CuSi3Y2 (Imm2) by r2SCAN => distance to the convex hull 31 meV per atom, cohesive energy (E_coh) 5.13 eV per atom, density of states at the Fermi level 0.32 per eV per atom, bare linear specific-heat coefficient γ_b 4.56 mJ/(mol K²), ρ_calc 4.83 g/cc
Ba4Hg3In (I4/mmm) by r2SCAN => distance to the convex hull 11 meV per atom, cohesive energy (E_coh) 2.07 eV per atom, density of states at the Fermi level 0.71 per eV per atom, bare linear specific-heat coefficient γ_b 13.36 mJ/(mol K²), ρ_calc 7.13 g/cc, E_form (SOC) -0.613 eV per atom
Ga2Zr (Cmmm) by r2SCAN => C_V at 50 K 21.3 J/(mol K), C_V at 100 K 49.5 J/(mol K), C_V at 200 K 66.6 J/(mol K), C_V at 298 K 71.1 J/(mol K), C_V at 600 K 73.8 J/(mol K), C_V at 1000 K 74.4 J/(mol K)
B2Nb (R-3m) by PBEsol+DMFT => electronic specific-heat coefficient γ 4.056 mJ/(mol K²) [expt.: B2Nb (P6/mmm): Sommerfeld coefficient = 2.22 mJ/(mol K²) (roughly, below 10 K, by relaxation calorimetry, on a polycrystal)]
CaO (P63/mmc) by r2SCAN => S(298.15 K) 40.00 J/(mol K) [expt.: CaO (lime, Fm-3m): standard entropy = 38.1 J/(mol K) (298.15 K)]
AsB2Ca3Pd9 (P-3m1) by r2SCAN => distance to the convex hull 54 meV per atom, cohesive energy (E_coh) 4.53 eV per atom, density of states at the Fermi level 0.18 per eV per atom, bare linear specific-heat coefficient γ_b 6.3 mJ/(mol K²), ρ_calc 7.62 g/cc
Ge4NbTi2Zr3 (Amm2), +0.8% biaxial strain in the (100) plane by PBEsol+DMFT => electronic specific-heat coefficient γ 22.48 mJ/(mol K²)
BaIn5Pt2 (Immm) by r2SCAN => distance to the convex hull 0.0 meV per atom, cohesive energy (E_coh) 3.85 eV per atom, density of states at the Fermi level 0.27 per eV per atom, bare linear specific-heat coefficient γ_b 5.20 mJ/(mol K²), ρ_calc 9.35 g/cc, E_form (SOC) -0.659 eV per atom